Simulation summary

formula; symmetry; functional; result; experimental value
LiSiB; Pnma; r²SCAN; "shear modulus 84 GPa; Young's modulus (Y) 197 GPa"; -
La₃Ir₂PtSn₃; P-62m; r²SCAN; "shear modulus 47.5 GPa; Young's modulus (Y) 124 GPa; transverse contraction ratio 0.31; theoretical density 10.7 g/cc; B 109 GPa; universal anisotropy index A^U 0.03"; -
MgWFe₄; F-43m; r²SCAN; "shear modulus 97.0 GPa; Young's modulus (Y) 240 GPa; transverse contraction ratio 0.24; theoretical density 9.15 g/cc; B 153 GPa; universal anisotropy index A^U 0.18"; -
RbLiF₂; C2/c; r²SCAN; "shear modulus 16.2 GPa; Young's modulus (Y) 42.1 GPa; transverse contraction ratio 0.30; theoretical density 3.48 g/cc; B 35.1 GPa; universal anisotropy index A^U 0.62"; -
C13H13CuN3O3; P21; r2SCAN+rVV10; "shear modulus 5.9 GPa; Young's modulus (Y) 15.5 GPa; transverse contraction ratio 0.30; theoretical density 1.65 g/cc; B 12.2 GPa; universal anisotropy index A^U 1.5"; -
Lu2CCl2; R-3m; r2SCAN+rVV10; "shear modulus 29.3 GPa; Young's modulus (Y) 72.5 GPa; transverse contraction ratio 0.24; theoretical density 7.18 g/cc; B 36.0 GPa; universal anisotropy index A^U 5.5"; -
YCoAl3; Pnma; r²SCAN; "shear modulus 63.4 GPa; Young's modulus (Y) 157 GPa; transverse contraction ratio 0.24; theoretical density 4.39 g/cc; B 101 GPa; universal anisotropy index A^U 0.31"; -
Co2NiGaN; P4/mmm; r²SCAN; "shear modulus 68.3 GPa; Young's modulus (Y) 186 GPa; transverse contraction ratio 0.36; theoretical density 8.32 g/cc; B 218 GPa; universal anisotropy index A^U 2.1"; -
Hf₃SiC₂; P6₃/mmc; r²SCAN; "shear modulus 137 GPa; Young's modulus (Y) 332 GPa"; -
NaLi3(NH2)4; I-4; r²SCAN; "shear modulus 10.0 GPa; Young's modulus (Y) 26.1 GPa; transverse contraction ratio 0.31; theoretical density 1.25 g/cc; B 22.7 GPa; universal anisotropy index A^U 2.4"; -
Cs₂YbBr₂F₂; I4/mmm; r2SCAN+rVV10; "shear modulus 12.9 GPa; Young's modulus (Y) 33.5 GPa; transverse contraction ratio 0.30; theoretical density 5.35 g/cc; B 26.2 GPa; universal anisotropy index A^U 3.8"; -
CrP₄; C2/m; r²SCAN; "shear modulus 78.6 GPa; Young's modulus (Y) 187 GPa; transverse contraction ratio 0.19; theoretical density 3.61 g/cc; B 95.0 GPa; universal anisotropy index A^U 1.5"; CrP4 (C2/c): bulk modulus = 132.3 GPa (powder, X-ray diffraction in a diamond anvil cell)
SrCoIn₅; P4/mmm; r²SCAN; "shear modulus 32.8 GPa; Young's modulus (Y) 81.1 GPa; transverse contraction ratio 0.24; theoretical density 7.16 g/cc; B 51.5 GPa; universal anisotropy index A^U 0.06"; -
LiCuO₂; P2₁/c; r2SCAN+U; "shear modulus 54 GPa; Young's modulus (Y) 138 GPa"; -
GdY2In3O9; P63cm; r²SCAN; "shear modulus 63 GPa; Young's modulus (Y) 168 GPa"; -
BaRh₄Si₄; I4/m; r²SCAN; "shear modulus 50.7 GPa; Young's modulus (Y) 136 GPa; transverse contraction ratio 0.34; theoretical density 7.00 g/cc; B 142 GPa; universal anisotropy index A^U 0.49"; -
Ag₃BiO₃; I4₁; r²SCAN; "shear modulus 18.4 GPa; Young's modulus (Y) 50.3 GPa; transverse contraction ratio 0.37; theoretical density 8.62 g/cc; B 63.2 GPa; universal anisotropy index A^U 0.21"; -
Sc₂O₃; R-3; r²SCAN; "shear modulus 87.0 GPa; Young's modulus (Y) 219 GPa; transverse contraction ratio 0.26; theoretical density 3.72 g/cc; B 147 GPa; universal anisotropy index A^U 0.35"; "Sc2O3 (Ia-3): Young's modulus = 241.24 GPa (ceramic, transparent, low porosity), Poisson's ratio = 0.288 (polycrystal, 99.8% dense, ultrasonic pulse-echo), bulk modulus = 189 GPa (powder, equation of state); Sc2O3 (cubic, Ia-3): shear modulus = 90 GPa (293 K), density = 3.85 g/cm³"
WRhPt₂; Pmmn; r²SCAN; "shear modulus 109 GPa; Young's modulus (Y) 292 GPa; transverse contraction ratio 0.34; theoretical density 19 g/cc; B 307 GPa; universal anisotropy index A^U 0.76"; -
Sn₇F₁₆; C2/c; r2SCAN+rVV10; "shear modulus 12.6 GPa; Young's modulus (Y) 32.0 GPa; transverse contraction ratio 0.27; theoretical density 4.97 g/cc; B 21.9 GPa; universal anisotropy index A^U 1.7"; -
Sr₂InTaO₆; Fm-3m; r²SCAN; "shear modulus 86.6 GPa; Young's modulus (Y) 221 GPa; transverse contraction ratio 0.28; theoretical density 6.90 g/cc; B 166 GPa; universal anisotropy index A^U 0.16"; -
Ta6VMo; I4/mmm; r²SCAN; "shear modulus 73.2 GPa; Young's modulus (Y) 196 GPa; transverse contraction ratio 0.34; theoretical density 14.8 g/cc; B 199 GPa; universal anisotropy index A^U 0.03"; -
Ag₈Te₃Se; P1; r²SCAN; "shear modulus 11.1 GPa; Young's modulus (Y) 30.6 GPa; transverse contraction ratio 0.37; theoretical density 7.84 g/cc; B 36.9 GPa; universal anisotropy index A^U 1.3"; -
Ta₆CrRu; I4/mmm; r²SCAN; "shear modulus 90.4 GPa; Young's modulus (Y) 239 GPa; transverse contraction ratio 0.32; theoretical density 15.5 g/cc; B 225 GPa; universal anisotropy index A^U 0.03"; -